{"compound": "Ta3Nb2W", "space_group": "Cmmm", "method": "DFT-r2SCAN", "formation energy per atom [eV atom⁻¹]": -0.02}
{"compound": "C₁₅H₁₈O₄S", "space_group": "P1̄, no. 2", "method": "r²SCAN+rVV10", "formation energy per atom [eV atom⁻¹]": -0.24}
{"compound": "Ga₄NSbPAs", "space_group": "I4̄, no. 82", "method": "PET-OMat-S (machine-learned potential)", "formation energy per atom [eV atom⁻¹]": -0.19}
{"compound": "Ir₃Si₇", "space_group": "Im3̄m, no. 229", "method": "DFT-r2SCAN", "formation energy per atom [eV atom⁻¹]": -0.47}
{"compound": "Cu₂Si", "space_group": "P4/nmm, no. 129", "method": "PET-OMat-S (machine-learned potential)", "formation energy per atom [eV atom⁻¹]": 0.03}
{"compound": "PtCeBr₆", "space_group": "C2/m, no. 12", "method": "r²SCAN+rVV10", "formation energy per atom [eV atom⁻¹]": -1.14}
{"compound": "In₅FeTi", "space_group": "P4/mmm, no. 123", "method": "DFT-r2SCAN", "formation energy per atom [eV atom⁻¹]": 0.01}
{"compound": "Au₃RhTa₄", "space_group": "I4/mmm, no. 139", "method": "PET-OMat-S (machine-learned potential)", "formation energy per atom [eV atom⁻¹]": -0.16}
{"compound": "Cd₂Ba₇Li₂P₁₂O₄₀", "space_group": "P1̄, no. 2", "method": "DFT (LDA)", "remark": "doubtful: it includes the strain energy of another functional's geometry", "formation energy per atom [eV atom⁻¹]": -2.83}
{"compound": "Zr₅Ge₃N", "space_group": "P6₃/mcm, no. 193", "method": "DFT-r2SCAN", "formation energy per atom [eV atom⁻¹]": -1.18}
{"compound": "Hf₃BSe₃", "space_group": "P2₁/m, no. 11", "method": "DFT-r2SCAN", "formation energy per atom [eV atom⁻¹]": -1.34}
{"compound": "TaGaO₂", "space_group": "Pmma, no. 51", "method": "DFT-r2SCAN", "formation energy per atom [eV atom⁻¹]": -2.15}
{"compound": "Li₂KP", "space_group": "R3̄m, no. 166", "method": "DFT-PBEsol", "formation energy per atom [eV atom⁻¹]": -0.54}
{"compound": "SnBaSiS₄", "space_group": "P2₁/m, no. 11", "method": "r²SCAN+rVV10", "formation energy per atom [eV atom⁻¹]": -1.26}
{"compound": "FeCuAl2", "space_group": "P4/mmm", "method": "DFT-r2SCAN", "formation energy per atom [eV atom⁻¹]": -0.27}
{"compound": "GaScO₂", "space_group": "P2₁/c, no. 14", "method": "DFT-r2SCAN", "formation energy per atom [eV atom⁻¹]": -2.78}
{"compound": "SnLiKCl₆", "space_group": "P3̄1c, no. 163", "method": "r²SCAN+rVV10", "formation energy per atom [eV atom⁻¹]": -1.69}
{"compound": "Sc₂Tl₂As₂O", "space_group": "I4/mmm, no. 139", "method": "DFT-HSE06", "remark": "doubtful: it includes the strain energy of another functional's geometry", "formation energy per atom [eV atom⁻¹]": -1.33}
{"compound": "Ra2Po3", "space_group": "P-1", "method": "r²SCAN+rVV10", "formation energy per atom [eV atom⁻¹]": -1.35}
{"compound": "Ag9AlS6", "space_group": "P1", "method": "DFT-r2SCAN", "formation energy per atom [eV atom⁻¹]": -0.32}
{"compound": "AuPb3", "space_group": "I-42m", "method": "DFT-r2SCAN", "formation energy per atom [eV atom⁻¹]": -0.07, "experiment": "formation enthalpy = -6.399 kJ/mol, or -0.01658 eV/atom (298 K, drop solution calorimetry in liquid lead)"}
{"compound": "GaIr₂Ca₂", "space_group": "C2/c, no. 15", "method": "DFT-r2SCAN", "formation energy per atom [eV atom⁻¹]": -0.64}
{"compound": "Li2Co12P7", "space_group": "P-6", "method": "DFT-r2SCAN", "formation energy per atom [eV atom⁻¹]": -0.54}
{"compound": "AlLiCl₄", "space_group": "I4̄, no. 82", "method": "MS2", "remark": "doubtful: it includes the strain energy of another functional's geometry", "formation energy per atom [eV atom⁻¹]": -1.79}